Computed values

At the r²SCAN+U level, the (001) surface plane of orthorhombic LiNiAsO<sub>4</sub> (No. 74) shows a surface IP of 7.5 eV.

According to HSE06 hybrid DFT, the (101) surface plane of tetragonal MgTiN<sub>2</sub> (No. 141) (MgN-terminated, with TiN beneath, from the bulk band edges) has a surface IP of 4.0 eV.

According to HSE06 hybrid DFT, the (010) surface of Li2BeSiO4 (Pc) (ending in O over LiBe, O and O, from the bulk band edges) has a surface IP of 7.9 eV.

At the r²SCAN+rVV10 level, the (100) surface plane of monoclinic SnI<sub>2</sub> (tin(II) iodide) (No. 12) (terminated by half a layer of Sn, with I beneath, from the bulk band edges) shows a surface IP of 5.3 eV. In experiments on SnI2 (C2/m), the surface ionisation energy is 5.64 eV (film, UPS).

At the r2SCAN meta-GGA level, the (100) surface of In5GaP6 (C2) (6.2 Å film) shows a surface IP of 5.4 eV.

According to HSE06 hybrid DFT, the (100) surface plane of rock-salt calcium selenide (No. 225) (CaSe-terminated, with CaSe beneath, from the bulk band edges) has a surface IP of 5.2 eV.

According to HSE06 hybrid DFT, the (001) surface of LiNbWO6 (P-421m) (ending in Li over 2 O, from the bulk band edges) has a surface IP of 7.6 eV.

At the HSE06 hybrid DFT level, the (112) surface plane of tetragonal Ag<sub>2</sub>ZnGeTe<sub>4</sub> (No. 82) (terminated by half a layer of Te, with Ag<sub>2</sub>ZnGe beneath, from the bulk band edges) shows a surface IP of 6.1 eV.